Q: What does r2SCAN+rVV10 give for TiScP (P4/nmm, No. 129) (remark: the magnetic order is undecided)?
A: The largest site-resolved magnetic moment is 0.13 Bohr magnetons, the μ0M is 0.10 T, the magnitude of the spin polarisation P at the Fermi energy is 13 % and the lowest energy among non-FM spin configurations, referenced to FM is 4 meV per magnetic atom.

Q: What does r2SCAN+U+rVV10 give for WNiO4 (P21/c, No. 14)?
A: The largest site-resolved magnetic moment is 1.69 Bohr magnetons, the μ0M is 0.00 T and the lowest energy among non-FM spin configurations, referenced to FM is -5 meV per magnetic atom.
Measurements on WNiO4 (P2/c) find an ordered moment of 2.25 μB (single crystal, for Ni, single-crystal neutron diffraction).

Q: What does r2SCAN+rVV10 give for Y10CoAl3 (P63/mmc) (remark: the magnetic order is undecided)?
A: The largest site-resolved magnetic moment is 0.63 Bohr magnetons, the μ0M is 0.04 T, the magnitude of the spin polarisation P at the Fermi energy is 13 % and the lowest energy among non-FM spin configurations, referenced to FM is 4 meV per magnetic atom.

Q: What does r2SCAN+U+rVV10 give for Cu2Y2O5 (Pna21, No. 33) (remark: the magnetic order is undecided)?
A: The largest site-resolved magnetic moment is 0.67 Bohr magnetons, the μ0M is 0.00 T and the lowest energy among non-FM spin configurations, referenced to FM is 0.0 meV per magnetic atom.

Q: What does GGA-PBEsol give for TaCr2AlC2 (P63/mmc) (remark: the magnetic order is undecided)?
A: The largest site-resolved magnetic moment is 0.74 Bohr magnetons, the μ0M is 0.00 T, the magnitude of the spin polarisation P at the Fermi energy is 0.00 % and the lowest energy among non-FM spin configurations, referenced to FM is -2 meV per magnetic atom.

Q: What does r2SCAN+rVV10 give for AuV6Si (Pm-3, No. 200) (remark: the magnetic order is undecided)?
A: The largest site-resolved magnetic moment is 0.38 Bohr magnetons, the μ0M is 0.34 T, the magnitude of the spin polarisation P at the Fermi energy is 2 % and the lowest energy among non-FM spin configurations, referenced to FM is 3 meV per magnetic atom.

Task: estimate the r²SCAN result for IrNiMnScY (Cm, No. 8).
Answer: largest site-resolved magnetic moment 3.77 Bohr magnetons, μ0M 0.00 T, magnitude of the spin polarisation P at the Fermi energy 0.00 % and lowest energy among non-FM spin configurations, referenced to FM -54 meV per magnetic atom

Q: What does r²SCAN give for InAl2MoO6 (P-3m1)?
A: The largest site-resolved magnetic moment is 1.68 Bohr magnetons, the μ0M is 0.00 T and the lowest energy among non-FM spin configurations, referenced to FM is -157.5 meV per magnetic atom.

Task: estimate the r2SCAN+rVV10 result for Cu3Te4Cl4 (Cmce, No. 64).
Answer: largest site-resolved magnetic moment 0.48 Bohr magnetons, μ0M 0.00 T and lowest energy among non-FM spin configurations, referenced to FM -7 meV per magnetic atom

Q: What does r2SCAN+rVV10 give for BiCu3O4 (P21/c)?
A: The largest site-resolved magnetic moment is 0.52 Bohr magnetons, the μ0M is 0.00 T and the lowest energy among non-FM spin configurations, referenced to FM is -51 meV per magnetic atom.

Q: What does r²SCAN give for Ni12Fe17 (I-43m, No. 217)?
A: The largest site-resolved magnetic moment is 3.15 Bohr magnetons, the μ0M is 2.02 T, the magnitude of the spin polarisation P at the Fermi energy is 63 % and the lowest energy among non-FM spin configurations, referenced to FM is 32 meV per magnetic atom.

Q: What does r²SCAN give for Gd3GaO6 (Cmc21) (remark: the magnetic order is undecided)?
A: The largest site-resolved magnetic moment is 6.86 Bohr magnetons, the μ0M is 0.00 T and the lowest energy among non-FM spin configurations, referenced to FM is -4 meV per magnetic atom.

Task: estimate the r²SCAN result for CrSc3C2N2 (P63/mmc, No. 194).
Answer: largest site-resolved magnetic moment 1.27 Bohr magnetons, μ0M 0.00 T, magnitude of the spin polarisation P at the Fermi energy 0.00 % and lowest energy among non-FM spin configurations, referenced to FM -84 meV per magnetic atom

Q: What does r²SCAN give for Ti2CoY2N5 (C2/m, No. 12)?
A: The largest site-resolved magnetic moment is 1.79 Bohr magnetons, the μ0M is 0.00 T and the lowest energy among non-FM spin configurations, referenced to FM is -4 meV per magnetic atom.

Task: estimate the r2SCAN+U result for AlMn2Na6O3F7 (P3m1, No. 156).
Answer: largest site-resolved magnetic moment 4.00 Bohr magnetons, μ0M 0.00 T and lowest energy among non-FM spin configurations, referenced to FM -104 meV per magnetic atom

Q: What does r²SCAN give for ScMoGe (P-62m) (remark: the magnetic order is undecided)?
A: The largest site-resolved magnetic moment is 0.65 Bohr magnetons, the μ0M is 0.17 T, the magnitude of the spin polarisation P at the Fermi energy is 20 % and the lowest energy among non-FM spin configurations, referenced to FM is 3 meV per magnetic atom.